Simulation summary

In4SnTe7 (Pmn21)
functional: r2SCAN+rVV10
number of 5s electrons per indium atom in filled states: 1.1
indium 5s band centre (filled states only, valence band top at zero): -6.06 eV
number of 5p electrons per indium atom in filled states: 1.7
number of 5s electrons per tin atom in filled states: 1.9
tin 5s band centre (filled states only, valence band top at zero): -6.05 eV
number of 5p electrons per tin atom in filled states: 1.9

FePS3 (P-1)
functional: r2SCAN+rVV10
net magnetic moment μ: 0.00 μB per atom

CdP14Sn (Pnma)
functional: r²SCAN
electron density-of-states effective mass: 4.2 mₑ
Nc at 300 K: 2.2e+20 cm⁻³
energy distance from the lowest conduction band to the next: 0.00 eV
effective hole mass: 1.0 mₑ
density of states effective mass of holes: 2.3 mₑ
effective density of states at the valence band edge at 300 K: 9e+19 cm⁻³

wolframite-type FeO4V (P2/c)
functional: HSE
electronic part of the relative permittivity (εel): 7.09
refractive index: 2.66
birefringence Δn: 0.365
reflectance in the transparent region below the gap: 0.206
electronic part of the polarisability (αel): 9.52 Å³ per formula unit

BeCd3Te4 (P-43m), Li_Be defect, Δμ at the growth limit of lowest defect ΔHf
functional: r2SCAN+rVV10 with HSE06 band edges
defect formation energy at the valence band maximum (q = +1): 1.31 eV
defect formation energy at the valence band maximum (q = 0): 0.70 eV
defect formation energy at the valence band maximum (q = -1): 0.83 eV

Ti2AlN(0001)/YB6(111) stack
functional: r2SCAN+rVV10
W_sep: 4.66 J m⁻²
minimum interfacial distance: 2.36 Å
work function difference (Ti2AlN minus YB6): 0.706 eV

AsCsK(0001) surface (R-3m)
functional: r²SCAN
E_vac − EF: 1.58 eV

IrPt4Sc5 (P4/mmm)
functional: r²SCAN
absorption cross section per unit volume of a small sphere in water from 400 to 700 nm: 31 μm²/μm³
absorption cross section per unit volume of a small sphere in water from 700 to 1350 nm: 5.2 μm²/μm³

Ga4GePb4S12 (P-421c), under biaxial strain of +2.4% in the (001) plane
functional: DD-PBE0
calculated direct gap Eg,dir: 3.407 eV
expt.: unstrained Ga4GePb4S12 (P-421c): band gap 2.35 eV (optical spectrum)

Al2CoLa5 (Pbam)
functional: r²SCAN
orbital-resolved DOS at EF for La 5d (eV⁻¹ per La atom): 0.87
orbital-resolved DOS at EF for La 4f (eV⁻¹ per La atom): 0.089
orbital-resolved DOS at EF for Co 3d (eV⁻¹ per Co atom): 0.35
orbital-resolved DOS at EF for Al 3p (eV⁻¹ per Al atom): 0.73

Cs4H2S (I-42d)
functional: r2SCAN+rVV10
energy above the hull (EAH): 26 meV atom⁻¹
energy of cohesion: 2.25 eV atom⁻¹
density: 3.87 g cm⁻³

RuSi3W2 (P21)
functional: r²SCAN
formation energy: -0.27 eV atom⁻¹

CoFeSi (P-62m)
functional: r²SCAN
G: 101 GPa
lateral contraction ratio ν: 0.29
density: 6.96 g cm⁻³
B: 204 GPa
elastic anisotropy (universal index): 0.57

Al3B4DyO12 (R32)
functional: r²SCAN
remark: signs depend on the cell's orientation
d11 (SHG): 1.81 pm/V

CoIr7 (Fm-3m)
functional: GGA-PBEsol
atomic volume: 13.7 Å³/atom

RePt8 (I4/mmm)
functional: PET-OMat-S (machine-learned potential)
G_VRH: 76.53 GPa
VRH Young's modulus: 208.3 GPa
c11: 348.3 GPa
c12: 181.7 GPa
c13: 214.1 GPa
c33: 326.6 GPa

Gd2Co2Br (P-6m2)
functional: r²SCAN
number of 5d electrons per gadolinium atom in filled states: 2.2
normalized first moment of the occupied Gd 5d projected density of states about EF: -2.45 eV
number of 4f electrons per gadolinium atom in filled states: 7.0
normalized first moment of the occupied Gd 4f projected density of states about EF: -5.86 eV
number of 3d electrons per cobalt atom in filled states: 7.8
normalized first moment of the occupied Co 3d projected density of states about EF: -2.55 eV

LaAuZnGa2 (I-4m2)
functional: LAK
N(E) within ~0.2 eV of EF: 0.336 states/eV per atom

CaCu2LaO5 (P4/mmm)
functional: HSE
largest unsigned sphere-projected magnetic moment among copper sites: 0.77 μ_B
largest unsigned sphere-projected magnetic moment among oxygen sites: 0.40 μ_B

F3GaK (P-1)
functional: GGA-PBEsol
Debye temperature ΘD from the average sound velocity: 207.2 K

Hg4STe3 (R3m)
functional: r2SCAN+rVV10
atomic volume: 32.4 Å³/atom

tokyoite (Ba2HMnO9V2)
functional: r2SCAN+U
depth of the opposite-spin VBM below the overall VBM: 1.03 eV
absolute difference between majority- and minority-spin CBM energies: 1.52 eV

LuB2C2 (P4/mbm)
functional: r²SCAN
resistivity temperature coefficient α at 300 K: 0.46 % per K
resistivity ρ at T = 77 K: 1.6 μΩ·cm
8 nm wire resistivity at 300 K along the best of three axes: 40 μΩ·cm
current-weighted carrier mean free path ℓ (300 K): 8.9 nm
Drude relaxation time at 300 K: 9.1 fs
electronic thermal conductivity κe at 300 K estimated using the Wiedemann-Franz law: 38 W m⁻¹ K⁻¹

Fe5Sn (Cmmm)
functional: PBEsol+DMFT
long-time d-shell moment in the paramagnet (maximum over sites): 2.159 μ_B
maximum instantaneous local moment of a d shell: 2.525 μ_B